* C7H2Cl3N (#14): r2SCAN+rVV10 E_hull 345 meV/atom, E_coh 5.08 eV/atom, D_calc 1.77 g/cc
* O6P2Pd (#53), +1.5% uniaxial strain parallel to [100]: r2SCAN meta-GGA min. optical phonon freq. at Γ (imag. as negative) 49.79 cm^-1
* Mn3Ta (#156), (10-10)-oriented surface: r2SCAN meta-GGA surface formation energy 2.27 J/m^2
* TiTa2Ir3 (Cmmm): r2SCAN meta-GGA CIE 1976 lightness 77, color coordinate a* -1, b* -5, chroma C* 5
* BaSrTe4 (P4/nbm): r2SCAN+SOC (remark: The undoped crystal's own electrons and holes change the coefficient by 10 μV/K or more up to 10¹⁸ per cm³ at 600 K and up to 10¹⁹ at 900 K, and the second set's often at heavier doping and lower temperature too. Those values hang on the gap, and on giving electrons and holes the same relaxation time. r2SCAN usually makes a gap too narrow. HSE06 gives these bands a gap of 0.94 eV) Seebeck coefficient at zero doping and 300 K with 1/τ(E) ∝ DOS(E) 823 μV K⁻¹, Seebeck coefficient at zero doping and 600 K with 1/τ(E) ∝ DOS(E) 455 μV K⁻¹, Seebeck coefficient at zero doping and 900 K with 1/τ(E) ∝ DOS(E) 315 μV K⁻¹
* Ca2ZnSSe2 (Cmc21): r2SCAN meta-GGA min. optical phonon freq. at Γ (imag. as negative) 69.50 cm^-1, ⟨ε_∞⟩ 4.488, n_∞ (orientational average) 2.118
* AlC2Zr3 MAX phase, pH: 0: a Pourbaix diagram (r2SCAN, with tabulated energies of ions and oxides) aqueous decomposition free energy ΔG_pbx at 0 V and pH 0 3.16 eV/atom, atomic fraction lost to dissolution or gas evolution at pH 0 and 0 V (excluding O and H) 50 %, volume ratio of oxygen-containing solid products to the parent phase at pH 0 and 0 V 1.1
* gittinsite (CaO7Si2Zr), T = 600 K: r2SCAN meta-GGA κ_ph 2.0 W/mK, lattice thermal conductivity κ_l in the absence of isotopic disorder 2.0 W/mK, κ_lat (grain size 100 nm) 1.9 W/mK, thermal diffusivity of the lattice 0.70 mm²/s, heat capacity at constant volume (C_v) 2.93 MJ/(m³ K), heat-capacity-weighted relative anharmonic linewidth (% of phonon frequency) 6.5
* B2 CoGa: r2SCAN meta-GGA maximum on-site magnetic moment 0.72 μ_B, J_s 0.00 T, absolute value of the spin polarization at E_F 0.00 %, energy of the lowest non-ferromagnetic order relative to the ferromagnetic state -39 meV per magnetic atom
* Sb54Ge7Te25Se14 glass: r2SCAN+rVV10 (remark: a learned potential made the glass; its conductivities tend to be high) 300 K min. thermal conductivity (Cahill-Pohl) 0.27 W/mK, Cahill–Pohl κ_min in the high-temperature limit 0.27 W/mK, longitudinal acoustic (LA) sound velocity v_LA 2.38 km/s, transverse sound velocity 1.27 km/s
* CrGaMg2N4 (#31): r2SCAN meta-GGA bulk modulus B 156 GPa
* ClCs2I5Ta (#107): r2SCAN+rVV10 effective mass of conduction electrons within the a–b plane 1.8 mₑ, electron effective mass along c 1.0 mₑ